DFT results

r2SCAN run on V8MoCr2 [C2/m, monoclinic] finished: cell volume per atom = 13.2 A^3/atom
r2SCAN+rVV10 run on Tl3Ac2UTe6 [C2/m] finished: cell volume per atom = 38.5 A^3/atom
r2SCAN+rVV10 run on Cs6GaSb3 [P21/m, monoclinic] finished: cell volume per atom = 43.3 A^3/atom; vs observed: volume = 44.01 Å³/atom (diffraction)
r2SCAN run on InCu2Sn4 [R-3m], +1% biaxial strain in the (11-20) plane finished: cell volume per atom = 23.2 A^3/atom
r2SCAN run on Ce3Tl3Se2STe3 [Cm, monoclinic] (remark: doubtful: the cell isn't fully relaxed) finished: cell volume per atom = 33.8 A^3/atom
PBEsol run on CsScS2 [P63/mmc, hexagonal] finished: cell volume per atom = 24.7 A^3/atom
WC run on GeSi2 [P-3m1, trigonal], biaxially strained by +0.5% in the (0001) plane finished: cell volume per atom = 21.1 A^3/atom
HSE03 run on In5Al2AsSb6 [R3m, rhombohedral] finished: cell volume per atom = 32.5 A^3/atom